At the DFT-HSE06 level, AgRhSe2 [R3m, rhombohedral] shows a calculated lowest direct bandgap of 1.351 eV.

According to SCAN+rVV10, Pb6SSeTe4 [Cm, monoclinic] (-3% biaxial strain in (100), no Poisson relaxation) has a calculated lowest direct bandgap of 0.485 eV.

At the DFT-r2SCAN level, InGaZnO4 [R3m, rhombohedral] (-1.5% [1-100] uniaxial strain) shows a calculated lowest direct bandgap of 1.738 eV. As measured, unstrained InGaZnO4 (R-3m) has a band gap of 3.5 eV (single crystal).

According to DFT-HSE06, GaAl6Sb4As3 [R3m, rhombohedral] (+3% (0001) biaxial strain) has a calculated lowest direct bandgap of 0.825 eV, a strain energy Es of 19.72 meV per atom and a mean in-plane normal stress in the tension-positive convention of 3.785 GPa.

According to HSE06+D3(BJ), C9H7As3 [P-1, triclinic] has a calculated lowest direct bandgap of 1.397 eV and a directional harmonic mean hole mass ⟨1/mh*⟩⁻¹ of 2.046 m₀.

At the vdW-DF3-opt2 level, wurtzite InP [P63mc] (-0.8% biaxial strain in the (10-10) plane) shows a calculated lowest direct bandgap of 0.533 eV. Experiment gives InP (P63mc) a band gap of 1.42 eV (nanostructure, 300 K, photoluminescence).

According to TASK, CuAt [F-43m, cubic] has a calculated lowest direct bandgap of 1.095 eV.

At the AK13 level, Nb2O5 [P-1, triclinic] (under 16 GPa) shows a calculated lowest direct bandgap of 2.643 eV. As measured, Nb2O5 (orthorhombic, Pbam) at ambient pressure has a band gap of 3.5 eV.

At the DFT-HSE06 level, SrCu2O2 [I4_1/amd, tetragonal] (+1% [001] uniaxial strain) shows a calculated lowest direct bandgap of 3.160 eV. Measurements on unstrained SrCu2O2 (tetragonal, I41/amd) find an optical gap of 3.3 eV (direct, approximate).

At the DFT-PBEsol level, MgGa2SiN4 [I-42m, tetragonal] (-1.5% (001) biaxial strain) shows a calculated lowest direct bandgap of 3.084 eV.

According to MS0, a 2D sheet of Po2Bi2S (bilayer, parallel stacking, Po over S) has a calculated lowest direct bandgap of 0.550 eV.

According to DFT-r2SCAN, Al5PSb4 [R3m, rhombohedral] has a calculated lowest direct bandgap of 0.690 eV.

According to DSH, C6Br4O6Ru2 [C2/m, monoclinic] has a calculated lowest direct bandgap of 5.336 eV.

At the DFT-PBEsol level, Mg2SeTe [R-3m, rhombohedral] shows a calculated lowest direct bandgap of 1.314 eV.

According to HSE06+D3(BJ), tetradymite-type Sb2SeTe2 [R-3m] (+2.25% shear strain between [1-100] and [0001]) (remark: doubtful: the gap is so narrow that the bands may be crossed or inverted) has a calculated lowest direct bandgap of 0.051 eV. Experiment gives unstrained Sb2SeTe2 (R-3m) a band gap of 0.34 eV (296 K, optical transmission).